According to LDA, Rb$_{6}$Te$_{2}$Se (Immm) has a B$_{0}$ of 16 GPa.

At the r2SCAN level, Cu$_{2}$ZnGeO$_{4}$ (Pc) shows an atomic volume of 11.8 A^3/atom.

According to r2SCAN with spin-orbit coupling, Ag3TeI (Pc) has a bandgap computed using r2SCAN with SOC of 0.94 eV.

At the PBE level, InGaSb$_{2}$ (P4/mmm) shows an average DOS within approximately ±0.2 eV of the Fermi level of 0.642 states/eV per atom.

According to r2SCAN, yttrium oxybromide (P4/nmm) has a net spin moment of 0.00 μ_B/atom.

According to RPBE, NaOs$_{2}$P$_{2}$ (I4/mmm) (compare: mixture) has a V$_{0}$ (RPBE) of 16.59 A^3/atom and a RPBE formation energy of -0.305 eV per atom.

According to PBE, the (100) surface of TiVO4 (Cmmm) (6.4 Å film) (remark: doubtful: it includes the strain energy of another functional's geometry) has a surface energy γ of 0.18 J/m².

In experiments on GaP (F-43m) at ambient pressure, the volume is 20.24 Å³/atom (diffraction). According to r2SCAN, zinc-blende gallium phosphide (F-43m) (pressure: 1.5 GPa) has an atomic volume of 20.2 A^3/atom.

At the r2SCAN+D4 level, metaarsenous acid (Pc) shows a density of 3.47 g/cm³.

At the PBEsol level, Na3Sc2InS6 (C2/m) shows a CBM effective mass of 0.64 mₑ.

At the HSEsol level, LiBaBr3 (Cmcm) shows a calculated minimum vertical gap between the valence and conduction bands of 5.33 eV and a density of 4.56 g/cm³.

Measurements on RuSbTe (P21/c) find a band gap of 0.5 eV (thermal gap, from data above 500 K, resistivity vs temperature). At the GW (G0W0 from r2SCAN) level, arsenopyrite-type RuSbTe (start: r²SCAN) shows a calculated E$_{gap}$ of 1.15 eV.

According to HSE06+D3, CuAlSiSe$_{4}$ (I222) has a calculated E$_{gap}$ of 2.12 eV.

Experiment gives Li2AgSn (F-43m) a volume of 17.58 Å³/atom (diffraction). At the WC level, Li$_{2}$AgSn (F-43m) shows an atomic volume of 17.2 A^3/atom.

Experiment gives LiNbO3 (R3c) a volume of 10.55 Å³/atom (diffraction). According to r2SCAN, lithium niobate (P4$_{2}$/mnm) has an atomic volume of 19.2 A^3/atom.

According to PBEsol, LiCrS$_{2}$ (P-3m1) has a net spin moment of 0.00 μ_B/atom.